First-principles data

Formula; Space group; System; Theory; Remark; Result; expt.
orthorhombic ZrTi₅Ni₆; Cmmm; -; r2SCAN; -; magnetic moment 0.00 Bohr magnetons per atom; -
RbSnH; P21/m; -; r2SCAN+rVV10 shifted to the HSE06 gap; -; "refractive index n at 5° from [100] (λ = 589 nm) 2.38; n(589 nm) nearly ⊥ ab 3.00; index of refraction along b at a wavelength of 589 nm 4.30"; -
orthorhombic Mg₆In₅Sn; Immm; -; r2SCAN; -; "principal component of the electric field gradient at the tin site -7.95 ×10²¹ V/m²; quadrupole asymmetry parameter for tin 0.03"; -
monoclinic Ba₂ScF₈; C2/m; -; r2SCAN; -; crystal density 4.72 g/cm³; -
hexagonal PuZrB₄; P6/mmm; -; r2SCAN; -; ρλ product along the least favorable axis 20.1 ×10⁻¹⁶ Ω m²; -
monoclinic BaWO₃(SeO₃); P2₁/c; -; r2SCAN; -; "electron DOS effective mass 2.8 mₑ; effective density of states in the conduction band at room temperature 1.2e+20 cm⁻³; energy of the next conduction band above the lowest one 0.00 eV; mh 3.7 mₑ; hole density-of-states effective mass 11 mₑ; hole effective density of states (Nv) at room temperature 8.8e+20 cm⁻³"; -
Ag2InAlO4; P-3m1; -; MACE-MPA-0+D3(BJ) (machine-learned potential); -; frequency of the lowest Γ-point optical mode (negative values denote imaginary frequencies) 41.16 cm-1; -
rhombohedral K₄Ac₃PuO₈; R3̄m; -; r2SCAN; -; "hull distance 30 meV per atom; atomisation energy per atom 5.24 eV/atom; crystal density 6.45 g/cm³; DFT+SOC formation energy -2.743 eV/atom"; -
monoclinic Cu₂CdIn₂Se₅; Cm; at T = 300 K; r2SCAN+rVV10; -; "lattice thermal conductivity κL of an individual 100 nm crystallite along the a axis 1.9 W/(m K); intragranular κ_lat along the b axis (grain size 100 nm) 2.5 W/(m K); intragrain lattice thermal conductivity along c for a grain size of 100 nm 1.9 W/(m K)"; -
Ni(100) [Fm3̄m] deposited on BiVO₄(010) [C2/c]; -; -; r2SCAN+rVV10; this method failed a lab check: work of separation; work of separation 1.79 J/m2; -
tetragonal YCo₂RuC; P4/mmm; -; r2SCAN; -; "volume-specific absorption cross-section σ_abs/V of a small sphere in H₂O (400–700 nm) 12 μm²/μm³; volume-specific absorption cross-section σ_abs/V of a small sphere in H₂O (700–1350 nm) 4.1 μm²/μm³"; -
triclinic C₆Al₂Cl₁₀N₂S₄; P1̄; ε_[001] = -2%, uniaxial; r2SCAN+D3(BJ); doubtful; direction-averaged hole mass mh (harmonic mean) 2.638 mₑ; -
double perovskite Ca₃TeO₆; -; -; HSE06; -; "calculated lowest direct bandgap 5.88 eV; calculated band gap with SOC 5.59 eV"; -
tetragonal K₂SiH₅F; I4mm; -; r2SCAN; -; "principal component of the electric field gradient at the potassium site -1.17 ×10²¹ V/m²; quadrupole asymmetry parameter for potassium 0.35; K quadrupolar coupling constant CQ (absolute value) 1.70 MHz; maximum potassium nuclear quadrupole resonance (NQR) frequency 0.869 MHz; principal component of the electric field gradient at the silicon site 3.36 ×10²¹ V/m²; quadrupole asymmetry parameter for silicon 0.00"; -
LiPF6; R-3; -; r2SCAN; -; "highest lattice vibrational frequency 934 cm-1; highest zone-centre LO frequency 934 cm-1; mean phonon frequency 412 cm-1; equivalent Debye temperature for the first phonon frequency moment 790 K; largest phonon band gap 141 cm-1; zero-point energy (ZPE) 76.6 meV per atom"; -
monoclinic PtAsP; P2₁/c; -; r2SCAN; -; "avg. Bader vol. (Pt) 18.6 Å³; avg. Bader vol. (As) 17.5 Å³; avg. Bader vol. (P) 15.9 Å³"; -
monoclinic Na₄Pd₃PaO₈; C2/m; -; HSE06; -; calculated energy band gap 0.00 eV; -
L12 Fe₃Ge; -; -; SCAN+rVV10; -; volume per atom 12.0 Å3/atom; Fe3Ge (P63/mmc): volume 12.21 Å³/atom (diffraction)
tetragonal Ag₂BeSiTe₄; I4̄; -; r2SCAN+rVV10 and r2SCAN; -; "largest longitudinal piezoelectric stress constant 0.09 C/m2; maximum d33 over all directions 1.8 pC/N; max. piezo charge constant d (shear mode) 5.8 pC/N; magnitude of dh 0.0 pC/N; maximum longitudinal piezoelectric voltage coefficient g33* 19.1 mV m/N; largest squared thickness coupling factor 0.1 %"; -
tetragonal Al₂Se₃; I4₁md; In_Al, 1-in-16 replacement; PET-OMat-S (machine-learned potential); -; substitution energy E_sub 0.81 eV; -
ZnHfF6; Fm-3m; electrons; HSE06 + spin-orbit coupling; -; "maximum power factor per unit relaxation time (PF/τ) at room temperature 3.3 ×10¹⁰ W/(m K² s); maximum power factor per unit relaxation time (PF/τ) at 600 K 9.9 ×10¹⁰ W/(m K² s); maximum power factor per unit relaxation time (PF/τ) at 900 K 18 ×10¹⁰ W/(m K² s)"; -
ScIn4S6; C2/m; -; PBEsol; -; "crystal density 4.74 g/cm³; decomposition energy (negative if stable) 73 meV per atom; N(EF) 0.21 per eV per atom"; -
La2AgZn2; P4/mbm; -; r2SCAN; -; "plasma frequency 3.21 eV; rms electron group velocity at EF 3.60 ×10⁵ m/s; λ × ρ0 18.8 ×10⁻¹⁶ Ω m²; ωp,min 3.02 eV; highest plasma frequency ωp in any direction 3.57 eV; ρλ along the most favorable axis 15.2 ×10⁻¹⁶ Ω m²"; -
monoclinic SrGaTaO₅; C2/c; Ga_Sr; r2SCAN with HSE06 band edges; -; "charge-state transition level (-/+) referenced to the VBM 3.37 eV; charge-state transition level (-/+) under the CBM 1.85 eV"; -